Calculated properties

| Crystal | Symmetry | System | Theory | Calculated bandgap energy [eV] | experimental value |
|---|---|---|---|---|---|
| 1T-HfS2 | No. 164 | - | optB88-vdW | 1.08 | band gap 1.9 eV |
| Cs2KAgF6 | No. 225 | - | r2SCAN | 1.54 | - |
| SnGe5Se12 | No. 5 | uniaxial [100] strain of +1% | TASK | 2.48 | - |
| KEuMnH6 | No. 216 | - | r2SCAN | 0.13 | - |
| petedunnite (CaZnSi2O6) | C2/c | - | HSE06 | 6.18 | - |
| LaAgO | No. 129 | - | HSE06 | 0.00 | - |
| Sn5Pb4Si3 | P3m1 | - | HSE06 | 0.00 | - |
| Hg2Zn3S2Te3 | No. 44 | (010) surface, 6.4 Å thin film | HSE06 | 1.23 | - |
| AlAsO4 | No. 82 | in the AlPO4 lattice | r²SCAN+D4 | 5.35 | - |
| LuRuO4 | P21/c | - | HSE06 | 1.90 | - |
| ScZn3 | No. 62 | - | r2SCAN | 0.00 | - |
| BaAg3Si | No. 160 | - | HSE12s | 0.00 | - |
| PdNi3Au3In3 | No. 156 | ε_biax = -2.4% in the (0001) plane | r2SCAN | 0.00 | - |
| Ga2AlB3 | P-3 | - | r2SCAN | 0.00 | - |
| Ag2GaCrO4 | No. 164 | - | HSE06 | 2.43 | - |
| Nb2Mo3Se10 | No. 8 | 1 GPa | rVV10 | 0.00 | - |
| CaNi2H6 | P6/mmm | - | r2SCAN | 0.00 | - |
| H3PO3 | Pna21 | - | HSE06 | 9.03 | - |
| Sr3WO6 | C2/m | -1% biaxial strain in the (010) plane | HSE06 | 4.46 | - |
| W3NbSi2C6 | No. 156 | - | HSE06 | 0.00 | - |
| B1-MoN | Fm-3m | - | PBEsol+DMFT | 0.00 | band gap 0 eV (B1, a metal, no gap) |
| FePdF6 | No. 148 | - | r²SCAN+U | 0.49 | - |
| C34H44 | No. 2 | 1 GPa | HISS | 2.30 | - |
| In4Ga2P3As3 | No. 156 | 4 GPa | evGW0@r²SCAN | 1.13 | - |
| Sc6LuGaO | F-43m | on the lattice of Y6LuGaO | LAK | 0.00 | - |
| chalcopyrite-type ZnSnSb2 | - | +3% axial strain along [100] at fixed cross-section | HSE06 | 0.28 | unstrained ZnSnSb2 (I-42d): band gap 0.4 eV |
| Co3Ni12Rh | No. 123 | - | HSE06 | 0.00 | - |
| PbGeSeO6 | No. 149 | - | Hartree-Fock | 10.76 | - |
| Ge2Si | Imm2 | -1.5% uniaxial strain along [001] | TM | 0.27 | - |
| Ca3Lu3As2PS3 | No. 8 | - | ωB97X | 5.26 | - |
| CuCrO2 | No. 194 | UUDD spin arrangement | HLE17 | 1.66 | CuCrO2 (R-3m): band gap 3.2 eV |
| Heusler FeCo2Ge | - | uniaxial [110] strain of +1.2% | HSE06 | 0.00 | - |